formula  symmetry  case  measured  theory  average volume per atom [A^3/atom]
Mg3NiAl3Si2  P-62m  -  -  r2SCAN  16
ZrCr2Pd9  P4/mmm  -  -  PBEsol  15
hexagonal YNiAs  P63/mmc  -  -  r2SCAN  18
orthorhombic Sr3TeO4Br2  Amm2  -  -  r2SCAN  21
Fe2InO4  P2/c  -  -  r2SCAN  12
monoclinic AgIn2AsTe2  Cc  -  -  HSE06+D3  31
HgAl2Te2Se2  P1  -  -  r2SCAN  30
monoclinic Pt3SnO8  P21/c  -  -  r2SCANh  11
orthorhombic Zr4N3  Cmmm  -1.2% isotropic strain within the (001) plane  -  r2SCAN  14
orthorhombic Sr3P4  Fdd2  -  volume 25.90 Å³/atom (diffraction)  r2SCAN  26
orthorhombic V2C  -  -  volume 10.99 Å³/atom (diffraction)  optB86b-vdW  11
tetragonal CaMgGa3  I-4m2  -  -  AM05  20